Benchmark for A15 V3Ge (Pm-3n)

Lattice constant a. Calculations give 4.705 Å with GGA-PBEsol, 4.736 Å with r²SCAN, 4.736 Å with PBE0, 4.748 Å with HSE, 4.725 Å with vdW-DF3-opt2, 4.719 Å with MS2, 4.699 Å with HSEsol, 4.725 Å with r2SCAN+D4, 4.663 Å with revPBE+D3, 4.727 Å with optB86b-vdW, 4.665 Å with DFT-LDA, 4.781 Å with rVV10, 4.699 Å with AM05 and 4.764 Å with GGA-PBE. In the lab it is 4.768 Å (diffraction).

Entropy at 300 K. Calculations give 109.8 J/(K mol V3Ge) with GGA-PBEsol and 110.8 J/(K mol V3Ge) with PET-OMAD-S (machine-learned potential). In the lab it is 114.4 J/(mol K) (standard entropy, cubic, 298 K).

Debye temperature. Calculations give 443.8 K with PET-OMAD-S (machine-learned potential). In the lab it is 471 K (single crystal, 295 K, from elastic constants, ultrasonic pulse) and 430 K (calorimetric, T³ term of the low-temperature heat capacity).